Computed values

crystal, space group, theory, remark, atomic volume [Å^3/atom], experiment
trigonal Cu9Au2Ag, #164, optPBE-vdW, -, 14, -
tetragonal In2SbBi, #115, GGA-PBEsol, -, 36, -
Mg6SO3Se2, P1, r²SCAN, -, 17, -
AlTiO3, R32, r²SCAN, -, 10, -
HgZnI2, Cmme, r2SCAN+rVV10, -, 37, -
monoclinic Rh4GeSb3, #6, r²SCAN, -, 18, -
tetragonal ZnMgCl4, #82, GGA-PBEsol, doubtful, 28, -
orthorhombic LaSeCl, #59, SevenNet-l3i5+D3(BJ) (machine-learned potential), doubtful: it relaxed to a cell whose proportions differ from the given one's by over 8%, 28, -
AuScO2, P63/mmc, r²SCAN, -, 14, -
orthorhombic InNi2La2, #55, r²SCAN, -, 23, -
tetragonal Be2BaP2, #139, LAK, -, 18, -
CaAgSe2, P4/mmm, r²SCAN, -, 24, -
ZrPt2O6, P-31m, SCAN, -, 11, -
monoclinic P, #6, r2SCAN+rVV10, -, 25, "P (Cmce): volume 19.03 Å³/atom (293 K, diffraction)"
tetragonal Sn4Cu3PtLa2, #115, r²SCAN, -, 22, -
orthorhombic PuCe2CaN4, #74, r²SCAN, -, 16, -